First-principles data

At the r2SCAN level, tin on the selenium site (Sn_Se) in PbSe2 (No. 140) (doped with 6.25% tin) shows a unit-cell edge length a of 6.512 Å, a length of lattice vector c of 7.803 Å, an average distance from the dopant site to its nearest neighbor of 2.574 Å and a relative change in volume per atom of 1.048 %. At the PBEsol level, Fe3Ni4Al (I4/mmm) shows a mass density of 8.133 g cm⁻³, an avg. NN distance rNN of 2.470 Å and a mean bond length at the Al site for 12-fold coordination of 2.500 Å. According to r2SCAN+U shifted to the HSE06 gap, FeGaF5 (No. 71) has a zero-frequency electronic refractive index of 1.48, a clamped-ion dielectric permittivity ε(∞) of 2.18, a 589 nm refractive index of 1.49, a static electronic birefringence of 0.009, a birefringence at 589 nm of 0.010 and an Abbe coefficient of 71. According to r2SCAN+rVV10, the orthorhombic Ca3SiO(110)/trigonal CaZn2P2(0001) interface has a work per unit area to separate the interface into two free surfaces of 0.92 J m⁻², a shortest distance across the interface of 2.62 Å and an interface dipole barrier of -1.13 eV. At the r2SCAN level, La2Si2O7 (C2/m) (remark: has imaginary modes) shows a wavenumber of the most imaginary phonon mode of -17 cm-1, an upper limit of the phonon spectrum of 1079 cm-1 and a frequency of the highest longitudinal optical (LO) mode at the Γ point of 1079 cm-1. At the r2SCAN level, Sr4Pd5P5 (No. 63) shows an ε1 at 633 nm of 0.05 and an imaginary dielectric function ε2(633 nm) of 9.1. At the r2SCAN level, Ni2Cu3Zn4 (No. 12) shows a shear modulus of 53.4 GPa, a Young's modulus of 143 GPa, a Poisson's ratio ν of 0.34, a mass density of 8.80 g cm⁻³, an inverse volume compressibility of 152 GPa and a universal anisotropy index A^U of 3.6. According to PBE0, Mg2FeH6 (No. 225) has a calculated Eg of 4.7 eV. According to r2SCAN+rVV10, amorphous HfO2–ZrO2–La2O3–SiO2 (58.6 mol% HfO2, 31.4 mol% ZrO2, 4.7 mol% La2O3, 5.2 mol% SiO2) (remark: a learned potential made the glass) has a ρ of 7.506 g cm⁻³, a Young's modulus of 117.059 GPa, a ⟨CN_cation⟩ of 6.320, an average bond length d_avg of 2.137 Å and an energy of formation of -3.662 eV atom⁻¹. According to r2SCAN, Rh3ZnC (No. 221) has an imaginary dielectric function ε2 (interband only) at 3 eV of 14 and an imaginary dielectric function ε2 (interband only) at 5 eV of 10. At the r2SCAN level, RbIn5S8 (No. 12) shows a principal EFG component Vzz at the Rb site of -3.39 ×10²¹ V/m², an asymmetry parameter η of the Rb EFG tensor of 0.44, a Rb quadrupolar coupling magnitude of 10.9 MHz and a highest-frequency Rb NQR line of 5.64 MHz. According to r2SCAN, CuAsSe (No. 164) has an elastic modulus c11 of 96.8 GPa, an elastic modulus c12 of 69.8 GPa, an elastic modulus c13 of 42.6 GPa, an elastic modulus c33 of 137 GPa, an elastic modulus c44 of 26.1 GPa and an elastic modulus c14 of -8.4 GPa. According to r2SCAN+rVV10, PdC10N2H10Cl6 (No. 2) has a shear modulus of 4.4 GPa, a Young's modulus of 11.9 GPa, a Poisson's ratio ν of 0.36, a mass density of 2.05 g cm⁻³, an inverse volume compressibility of 12.0 GPa and a universal anisotropy index A^U of 8.8. At the r2SCAN level, the (10-10) face of Ta2NbCo9 (No. 164) shows a vacuum work function of 4.4 eV. According to r2SCAN, Chevrel-phase YbMo6S8 has a net magnetization of 0.0 μB/atom. At the PBEsol level, YCo2SiAs (No. 107) (with the lattice vectors of YCo2SiP) shows a density of electronic states g(E) within roughly 0.2 eV on either side of the Fermi level of 0.730 states/eV per atom, a spin polarisation in the vicinity of the Fermi level of 11.50 % and a maximum spin magnetic moment on a single atom of 0.148 Bohr magnetons. According to r2SCAN+U, Li6V2OF11 (No. 1) has a me* (DOS) of 20 m_0, a NC (300 K) of 2.2e+21 per cm³, a ΔE to next CB (same spin) of 0.11 eV, an exchange splitting between the conduction band minima of the two spin channels of 0.97 eV, an effective hole mass for density of states calculations of 19 m_0 and a valence band effective density of states Nv at 300 K of 2.1e+21 per cm³. According to r2SCAN, CoCN2 (No. 194) has a mean-field transition temperature TMF of 462 K and a maximum magnon velocity v_max of 42 km s⁻¹. According to r2SCAN with HSE06 band edges, a silver vacancy (V_Ag) in Ag2CdZn3Ga2S8 (No. 1) (1a position (0, 0, 0), optimal growth conditions for forming this defect) (remark: further charges may be stable) has a formation energy with the Fermi level at midgap of 0.25 eV. According to HSE06, ordered Hf0.5Zr1.5Ag (No. 99) has an E_form of -0.1 eV atom⁻¹. According to r2SCAN+U, SnNbMoO6 (No. 102) has a principal EFG component Vzz at the Mo site of -3.82 ×10²¹ V/m², an asymmetry parameter η of the Mo EFG tensor of 0.95, a Mo quadrupolar coupling magnitude of 2.03 MHz and a highest-frequency Mo NQR line of 0.541 MHz. At the r2SCAN level, K2PaF7 (No. 15) shows an effective electron mass in the c direction of 22 m_0. At the r2SCAN+rVV10 level, Fm-3m ZrC(100) on Pmc21 InGaN2(010) [wurtzite (10-10)] shows a shortest distance across the interface of 1.50 Å and an interface dipole barrier of -0.37 eV. At the r2SCAN level, Sr2PtAgIn4 (No. 38) shows a (ρλ)_max (worst transport axis) of 22.9 ×10⁻¹⁶ Ω m². At the r2SCAN level, Mg2Pd6Ag (No. 136) shows a palladium 4d occupation number per atom of 9.5, an occupied Pd 4d band centre relative to EF of -2.40 eV, a silver 4d occupation number per atom of 9.8 and an occupied Ag 4d band centre relative to EF of -4.70 eV. At the r2SCAN level, a neutral oxygen vacancy (V_O) in double perovskite Ba2ZnOsO6 (O-rich limit) shows an unrelaxed defect formation energy of 3.93 eV and a total moment difference (final − initial) of 2 Bohr magnetons. According to r2SCAN, Ca2Pd3As3 (Immm) has a volume-specific absorption cross-section σ_abs/V of a small sphere in H₂O (400–700 nm) of 18 μm²/μm³ and a volume-specific absorption cross-section σ_abs/V of a small sphere in H₂O (700–1350 nm) of 9.1 μm²/μm³. According to r2SCAN with spin–orbit coupling, half-Heusler LiInSn (F-43m) (remark: The undoped crystal's own electrons and holes change the coefficient by 10 μV/K or more up to 10²⁰ per cm³ at 300 K, up to 10²⁰ at 600 K and up to 10²⁰ at 900 K, and the second set's often at heavier doping and lower temperature too. Those values, of which some even have their sign reversed, hang on the overlap, and on giving electrons and holes the same relaxation time. r2SCAN can close a real gap. HSE06 gives these bands no gap) has a thermoelectric power of the undoped crystal at 300 K with density-of-states scattering of -17 μV K⁻¹, a thermoelectric power of the undoped crystal at 600 K with density-of-states scattering of -16 μV K⁻¹ and a thermoelectric power of the undoped crystal at 900 K with density-of-states scattering of -6 μV K⁻¹. According to HSE06 with spin–orbit coupling, p-type carriers in ordered CdTe0.75Se0.25 (No. 215) has a peak thermoelectric power factor per relaxation time at 300 K of 5.8 ×10¹⁰ W/(m K² s), a peak thermoelectric power factor per relaxation time at 600 K of 17 ×10¹⁰ W/(m K² s) and a peak thermoelectric power factor per relaxation time at 900 K of 32 ×10¹⁰ W/(m K² s). At the r2SCAN with HSE06 band edges level, Sn on As's site in VRuAs (F-43m) shows a trap level Et − Ev (1-/0) of 0.01 eV and a trap depth Ec − Et (1-/0) of 1.16 eV. According to SCAN, KTaO3 (Pm-3m) has a modulus of elasticity in shear (isotropic) of 137 GPa, a polycrystalline elastic modulus E of 339 GPa, an orientation-averaged Poisson's ratio of 0.237, an elastic constant C11 of 472 GPa, an elastic constant C12 of 85.8 GPa and an elastic constant C13 of 85.8 GPa. Experimentally, KTaO3 (Pm-3m) has a shear modulus of 124 GPa, a Young's modulus of 316 GPa, a Poisson's ratio of 0.27, a C11 of 434.4 GPa (cubic perovskite, single crystal, Brillouin scattering) and a C12 of 102.7 GPa (cubic perovskite, single crystal, Brillouin scattering). At the PBEsol level, the (001) face of CaPdIn2 (No. 63) (7.7 Å thick) (remark: doubtful) shows a density of electronic states g(E) within roughly 0.2 eV on either side of the Fermi level of 0.626 states/eV per atom.